Q: What does MS2 give for o-TbMnO₃ (remark: 4f levels left out)?
A: The theoretical least direct gap is 1.60 eV.
As measured, it has a smallest direct gap of 1.7 eV (single crystal, 295 K, ellipsometry).

Task: estimate the HSE result for Zn₂SnGeP₄ (space group I4̄).
Answer: theoretical least direct gap 2.02 eV and theoretical band gap with spin-orbit coupling 1.85 eV